Task: estimate the r2SCAN result for BaPdPtIn5 in Imm2.
Answer: interband ε2 at 3 eV 9.3 and interband ε2 at 5 eV 4.9

Q: What does PET-OMat-S (machine-learned potential) give for PdAu5 in Cmmm (remark: without LO-TO splitting)?
A: The ω_max(Γ) is 152 1/cm.

Q: What does vdW-DF-cx give for rhombohedral Na₄HgP₂ in R3̄m, #166?
A: The computed band gap is 0.98 eV.

Q: What does r2SCAN+rVV10 give for monoclinic In₂AlSbSe₆ in C2/c, #15?
A: The closest Al–Se contact distance is 2.38 Å, the closest In–Se contact distance is 2.52 Å and the closest Sb–Se contact distance is 2.70 Å.

Q: What does PBEsol+DMFT give for Cu2MoCl6 in R3?
A: The maximum long-time d-shell magnetic moment in the paramagnetic phase is 2.176 Bohr magnetons and the maximum instantaneous local moment of a d shell is 2.594 Bohr magnetons.

Q: What does r2SCAN+rVV10 give for NpGeBr6 in C2/m?
A: The V/N is 32.5 Å³/atom.

Task: estimate the r2SCAN result for monoclinic Eu(OH)₂·H₂O in P2₁/m, #11.
Answer: computed band gap 0.00 eV

Q: What does r2SCAN+rVV10 give for K3Pu3SbSe8 in R-3m?
A: The magnetisation μ0M is 0.35 T and the spin polarization at the Fermi level is 100 %.

Task: estimate the r2SCAN result for orthorhombic LaYCu₂ in Amm2, #38.
Answer: interband ε2 at 0.5 eV 103, interband ε2 at 0.75 eV 52, interband ε2 at 1 eV 40, interband ε2 at 1.25 eV 32, interband ε2 at 1.5 eV 23 and interband ε2 at 2 eV 12

Q: What does PBEsol give for Pb2HfTiO6 in Imm2 (at 12 GPa)?
A: The lowest Γ-point phonon frequency excluding acoustic modes (imaginary reported as negative) is 16.88 1/cm.

Q: What does r2SCAN give for Sr2Ru2GeSi in P4mm?
A: The free-carrier plasma frequency is 1.45 eV, the root mean square (RMS) electron velocity on the Fermi surface is 2.75 ×10⁵ m/s, the electrical resistivity times electron MFP is 67.6 ×10⁻¹⁶ Ω m², the lowest plasma frequency ωp is 1.07 eV, the maximum Drude plasma frequency is 1.61 eV and the electrical resistivity times electron mean free path (ρ·λ) for transport along the best axis is 55.4 ×10⁻¹⁶ Ω m².

Q: What does r2SCAN give for monoclinic Ti₆C₅ in C2/m, #12?
A: The crystal density is 4.72 g/cm³, the decomposition energy ΔEd (compound minus competing phases) is -23 meV per atom, the cohesion energy is 7.00 eV per atom and the DOS at EF is 0.27 per eV per atom.

Task: estimate the r2SCAN result for triclinic CuIrF₆ in P1̄, #2 (temperature: 600 K).
Answer: median mean free path Λ of thermal energy carriers 8.6 nm, median heat-carrier speed 2.5 km/s and κ-weighted median phonon relaxation time 3.3 ps

Q: What does r2SCAN give for tetragonal PdPt₂Ag in P4/mmm, #123?
A: The σ_abs/V for a small spherical nanoparticle in water at λ = 400–700 nm is 15 μm²/μm³ and the σ_abs/V for a small spherical nanoparticle in water at λ = 700–1350 nm is 2.8 μm²/μm³.

Task: estimate the r2SCAN+DMFT at 600 K with a fixed double counting, paramagnetic result for tetragonal FeRhAl₂ in I4/mmm, #139 (double counting: fixed, bands: r2scan, kelvin: 600).
Answer: computed paramagnetic-phase band gap from dynamical mean-field theory 0.0 eV, largest long-time local moment (z component, paramagnetic DMFT) 0.56 Bohr magnetons and largest equal-time local moment ⟨m_z²⟩^(1/2) from dynamical mean-field theory (DMFT) 1.67 Bohr magnetons

Q: What does r2SCAN + spin-orbit coupling give for mobile holes (h⁺) in PbFCl-type lanthanum fluorosulfide?
A: The thermoelectric power at 600 K and a carrier density of 1e+18 cm⁻³ is 695 μV K⁻¹, the thermoelectric power at 600 K and a carrier density of 1e+19 cm⁻³ is 498 μV K⁻¹, the thermoelectric power at 600 K and a carrier density of 1e+20 cm⁻³ is 305 μV K⁻¹ and the thermoelectric power at 600 K and a carrier density of 1e+21 cm⁻³ is 145 μV K⁻¹.

Q: What does r2SCAN give for monoclinic Cu₂Au₈Al in C2/m, #12?
A: The per-atom electron population of the occupied Cu(3d) states is 9.8, the occupied Cu 3d band center relative to the Fermi level is -2.38 eV, the per-atom electron population of the occupied Au(5d) states is 9.7, the occupied Au 5d band center relative to the Fermi level is -4.70 eV, the per-atom electron population of the occupied Al(3p) states is 2.4 and the occupied Al 3p band center relative to the Fermi level is -4.64 eV.

Task: estimate the r2SCAN result for monoclinic Hf₃Ni₂Pd₂As₄ in Pm, #6.
Answer: V/N 16.9 Å³/atom

Task: estimate the r2SCAN result for rhombohedral K₂Pb(SeO₄)₂ in R3̄m, #166.
Answer: energy above the ground-state hull 0.0 meV per atom, cohesion energy 3.82 eV per atom, crystal density 4.78 g/cm³ and formation enthalpy with spin-orbit coupling -1.310 eV per atom

Q: What does r2SCAN+U give for Cd3Mn5Cl16 in Cm?
A: The mean Bader basin volume V_Bader of Cd is 15.8 Å3, the mean Bader basin volume V_Bader of Mn is 11.5 Å3 and the mean Bader basin volume V_Bader of Cl is 29.6 Å3.

Task: estimate the r2SCAN with HSE06 band edges result for the interface between MoN and GaP(110) (remark: this method failed a lab check: a barrier's change between two contacts on one III–V crystal; this method failed a lab check: a barrier's change between two nitrides or other such compounds on Si or Ge).
Answer: electron injection barrier 1.15 eV and hole injection barrier 1.09 eV

Q: What does HSE06 give for the (101) surface of NpCl4 in I41/amd (ending in Cl over Cl and 2 Cl, from the bulk band edges)?
A: The E_vac − E_CBM is 5.93 eV.

Task: estimate the r2SCAN result for monoclinic SrTiGe₂O₇ in C2, #5.
Answer: F_vib(50 K) 72 meV per atom, F_vib(100 K) 70 meV per atom, F_vib(200 K) 61 meV per atom, F_vib(298 K) 45 meV per atom, F_vib(600 K) -39 meV per atom and F_vib(1000 K) -205 meV per atom

Q: What does r2SCAN give for monoclinic La₂MgNbO₆ in P2₁/c, #14?
A: The energy above the ground-state hull is 32 meV per atom, the cohesion energy is 6.64 eV per atom and the crystal density is 6.35 g/cm³.

Task: estimate the r2SCAN+rVV10 result for cubic perovskite CsHgCl₃.
Answer: g(EF) 0.037 per eV per atom

Q: What does r2SCAN give for orthorhombic Rh₆ZnGa₅ in Cmmm, #65?
A: The electric field gradient Vzz at Zn is 0.09 ×10²¹ V/m², the EFG asymmetry parameter η at the Zn site is 0.54, the Zn quadrupolar coupling constant CQ (absolute value) is 0.261 MHz and the highest nuclear quadrupole resonance frequency of zinc is 0.075 MHz.

Q: What does r2SCAN+rVV10 with HSE06 band edges give for hexagonal SrPd₅(0001) on a monoclinic Al₂Ge₂O₇(111̄) substrate (remark: this method failed a lab check: a barrier's change between two metals on one substrate)?
A: The electron injection barrier is 1.49 eV and the hole injection barrier is 4.17 eV.

Q: What does r2SCAN give for high-pressure delta-vanadium pentoxide (+1.5% (010) biaxial strain)?
A: The V/N is 10.4 Å³/atom.
Measurements on unstrained V2O5 (Pmmn) find a volume of 12.80 Å³/atom (292 K, diffraction).

Task: estimate the r2SCAN result for trigonal YAlIrO₆ in P3̄1c, #163.
Answer: me* (∥ ab) 2.3 m_e and electron mass parallel to the c-axis 5.4 m_e

Q: What does SevenNet-l3i5 (machine-learned potential) give for orthorhombic FePtPd₆Ni₈ in Cmmm, #65?
A: The bulk modulus K is 178 GPa.

Task: estimate the r2SCAN+rVV10 result for monoclinic KDy₂Cl₇ in P2₁/c, #14 (temperature: 300 K).
Answer: median heat-carrier speed in the least thermally conductive direction 0.98 km/s and median relaxation time τ of the heat carriers in the most thermally resistive direction 5.6 ps

Task: estimate the r2SCAN result for Mo2Co5Ir in Amm2.
Answer: single-crystal elastic constant C44 137 GPa, single-crystal elastic constant C55 110 GPa and single-crystal elastic constant C66 110 GPa